We ran Boltzmann equation in r2SCAN+rVV10 on AgInTe2 in I-42d and found that its ratio of the best direction's lattice thermal conductivity to the worst's at 300 K by the Boltzmann equation in r2SCAN is 1.08, its lattice thermal conductivity in its worst direction at 300 K by the Boltzmann equation in r2SCAN is 1.57 W/(m K), its mean width of the phonons, as a share of their frequency, in r2SCAN with dispersion forces at 300 K is 5.0 % and its mean lattice thermal conductivity at 300 K by the Boltzmann equation in r2SCAN is 1.61 W/(m K). As measured, AgInTe2 (I-42d) has a thermal conductivity of 1.57 W/(m K) (polycrystal, 295 K, less the electrons' part, laser flash).
When CaGd₄O₇ in P1̄, #2 is calculated with Boltzmann equation in r2SCAN (remark: without scattering by spins), the ratio of the best direction's lattice thermal conductivity to the worst's at 300 K by the Boltzmann equation in r2SCAN is 1.44, the lattice thermal conductivity in its worst direction at 300 K by the Boltzmann equation in r2SCAN is 2.25 W/(m K) and the mean lattice thermal conductivity in r2SCAN at 300 K is 2.7 W/(m K).